DFT results

## tetragonal Pd4Se in P-42_1c, No. 114
DFT-r2SCAN results
mean atomic volume: 15.8 Å³/atom

## orthorhombic RaICl in Pnma, No. 62
r2SCAN+rVV10 results
ΔH_f: -2.57 eV/atom

## orthorhombic CsAuF4 in Immm, No. 71
DFT-r2SCAN results
DOS effective mass m_d* of the conduction band: 10 mₑ
N_C (300 K): 8e+20 cm^-3
energy separation to the next conduction band: 0.07 eV
hole effective mass: 2.9 mₑ
density-of-states mass m_d* for holes: 5.4 mₑ
VB effective density of states at 300 K: 3.1e+20 cm^-3

## orthorhombic KTlS3 in Cmc2_1, No. 36
r2SCAN+rVV10 results
magnetic moment per atom: 0.00 μB per atom

## orthorhombic ordered ZnS0.4Se0.6 in Imm2, No. 44
DFT-HSE06 results
calculated band gap E_g: 2.68 eV
expt.: ZnS0.4Se0.6 (alloy, F-43m): band gap 2.83 eV (film, optical transmittance)

## monoclinic RbCeGeS4 in P2_1/m, No. 11
r2SCAN+rVV10 results
magnetic moment per atom: 0.00 μB per atom

## D019 Mn3Ga, at 4 GPa
DFT-r2SCAN results
remark: not the ground state
lattice parameter a: 5.388 Å
c-axis lattice parameter: 4.371 Å
ρ: 7.087 g/cm³
avg. NN distance r_NN: 2.669 Å
minimum pair distance r_min around Ga sites: 2.674 Å
expt.: Mn3Ga (P63/mmc) at ambient pressure: a = 5.401 Å (powder, X-ray diffraction); Mn3Ga (tetragonal, I4/mmm) at ambient pressure: density 7.184 g/cm³ (300 K, from X-ray cell)

## triclinic C20H16Cl2O4S2 in P-1, No. 2
r2SCAN+rVV10 results
distance to the convex hull: 242 meV per atom
cohesive energy (E_coh): 4.98 eV/atom
ρ: 1.68 g/cm³

## tetragonal NH4K5Zn4Sn5S17 in I-4m2, No. 119, (100) surface, outermost layer S, subsurface 2 K, Sn and ZnS5
r2SCAN+rVV10 results
γ_surf: 0.36 J/m^2

## Ru(10-11)/AlN(11-20) interface
r2SCAN+rVV10 results
remark: this method failed a lab check: work of separation
work of separation per unit area: 2.75 J/m^2

## rhombohedral TiNbC2 in R3m, No. 160
DFT-r2SCAN results
lowest optical phonon frequency at Γ (imaginary shown as negative): 187.4 cm-1

## monoclinic Cu2Si2As3P in C2, No. 5, at 300 K
DFT-r2SCAN results
median mean free path of heat carriers: 98 nm
median group velocity v_g of the heat carriers: 2.4 km/s
median lifetime of the phonons responsible for heat conduction: 33 ps

## tetragonal FeIrNi6 in P4/mmm, No. 123
PET-OMat-S (machine-learned potential) results
mean atomic volume: 11.5 Å³/atom

## monoclinic Cs3Tb2YSe6 in C2/m, No. 12
r2SCAN+rVV10 shifted to the HSE06 gap results
zero-frequency electronic refractive index: 2.28
high-frequency dielectric constant: 5.20
refractive index at 589 nm: 2.42
static electronic birefringence: 0.069
birefringence at a wavelength of 589 nm: 0.097
Abbe's number: 11

## BaAg3F6 in Cmmm
DFT-HSE06 results
maximum absolute site-projected moment within Ag spheres: 0.55 μB
maximum absolute site-projected moment within F spheres: 0.10 μB

## tetragonal PtCu4 in I4/m, No. 87, (121) surface
DFT-r2SCAN results
γ_surf: 1.54 J/m^2

## cubic TaCr2 in Fd-3m, No. 227
DFT (LDA) results
incompressibility: 276 GPa

## cubic PdAg2Au in F-43m, No. 216
DFT-r2SCAN results
L* value: 79
a* value: 3
CIELAB b*: 1
colour coordinate C* (CIELAB): 4

## monoclinic Ca3Zn2P4 in C2/m, No. 12
DFT-r2SCAN results
vibrational Helmholtz free energy at 50 K: 36 meV per atom
vibrational Helmholtz free energy at 100 K: 34 meV per atom
vibrational Helmholtz free energy at 200 K: 18 meV per atom
vibrational Helmholtz free energy at 298 K: -8 meV per atom
vibrational Helmholtz free energy at 600 K: -129 meV per atom
vibrational Helmholtz free energy at 1000 K: -349 meV per atom

## Fd-3m CoCr2O4(111) on P63/mmc MoSe2(0001)
r2SCAN+rVV10 results
closest atomic contact across the interface: 2.64 Å
interface dipole Δ: 0.43 eV

## C12H12AlCl2N in P21
r2SCAN+rVV10 shifted to the HSE06 gap results
direct-transition absorption onset at α = 1 × 10⁴ cm⁻¹: 3.95 eV
calculated absorption onset relative to the band gap: 0.02 eV
direct-transition absorption onset at α = 10 × 10⁴ cm⁻¹: 3.95 eV
coefficient of direct absorption for 589 nm light: 0.00 per μm
ideal solar cell efficiency for a 0.5 μm thick absorber with direct absorption only: 0.0 %

## monoclinic BaSi7N10 in Pc, No. 7
DFT-r2SCAN results
elastic modulus c44: 100 GPa
elastic modulus c55: 117 GPa
elastic modulus c66: 118 GPa
elastic modulus c15: -15.1 GPa
elastic modulus c25: -17.6 GPa
elastic modulus c35: -10.0 GPa

## tetragonal ordered Zr3In0.75Al0.25 in P4/mmm, No. 123
DFT-r2SCAN results
volume-normalised absorption cross-section of a small spherical particle in water over 400–700 nm: 15 μm²/μm³
volume-normalised absorption cross-section of a small spherical particle in water over 700–1350 nm: 4.5 μm²/μm³

## beta-SnS in Cmcm, No. 63, holes
r2SCAN with spin–orbit coupling results
remark: The undoped crystal's own electrons and holes change the coefficient by 10 μV/K or more up to 10¹⁸ per cm³ at 600 K and up to 10¹⁹ at 900 K, and the second set's often at heavier doping and lower temperature too. Those values hang on the gap, and on giving electrons and holes the same relaxation time. r2SCAN usually makes a gap too narrow. HSE06 gives these bands a gap of 0.55 eV
Seebeck coefficient (1e+18 cm⁻³ doping, 300 K): 333 μV K⁻¹
Seebeck coefficient (1e+19 cm⁻³ doping, 300 K): 156 μV K⁻¹
Seebeck coefficient (1e+20 cm⁻³ doping, 300 K): 66 μV K⁻¹

## hexagonal NaSrAs in P-62m, No. 189
ensemble Monte Carlo (on r2SCAN's valleys corrected by HSE06) results
transient electron drift velocity averaged over the initial 50 nm at 100 kV/cm: 2.51 10⁷ cm/s
drift velocity of electrons in an electric field of 100 kV/cm: 0.77 10⁷ cm/s

## CaLuNi2Al4 in Amm2
DFT-r2SCAN results
bandwidth of hyperbolic dispersion: 0.00 eV
average interband contribution to Im(ε) in the 800–2500 nm range: 30

## Ca5In2P6 in Pbam, at 300 K
DFT-r2SCAN results
lattice heat conductivity: 2.9 W/(m K)
κ_L (isotopically pure): 2.9 W/(m K)
polycrystalline lattice thermal conductivity (100 nm grain size): 2.0 W/(m K)
lattice thermal diffusivity (D_lat): 1.7 mm²/s
volumetric heat capacity at constant volume: 1.63 MJ/(m³ K)
heat-capacity-weighted anharmonic linewidth (% of frequency): 1.7

## monoclinic SrPb5S6 in C2/m, No. 12
DFT-PBEsol results
shear sound speed (polycrystalline): 2.118 km/s
Θ_D (elastic): 237.1 K

## FeCoNi3 in Cmcm
PET-OMat-S (machine-learned potential) results
lowest optical phonon frequency at Γ (imaginary shown as negative): 129.6 cm-1

## marrite (AgPbAsS3), substitutional Ge on the As site, in the growth that favours it most
r2SCAN with HSE06 band edges results
remark: further charges may be stable
ΔE_f(q = +1) with the Fermi energy at the VBM: 0.63 eV
ΔE_f(q = 0) with the Fermi energy at the VBM: 1.26 eV
ΔE_f(q = -1) with the Fermi energy at the VBM: 1.79 eV

## hexagonal YPdPtAl in P6_3mc, No. 186
DFT-r2SCAN results
elastic shear modulus: 44.5 GPa
elastic modulus: 119 GPa
Poisson's ratio ν: 0.34
ρ: 9.28 g/cm³
K: 124 GPa
universal anisotropy factor A_U: 0.07

## orthorhombic TiSn3O8 in Immm, No. 71, substitutional Sb on the Sn site, site 2b at 0 0.5 0.5
DD-RSH-CAM results
remark: further charges may be stable
free-to-bound emission linewidth at 300 K (hole capture in charge state 0): 0.68 eV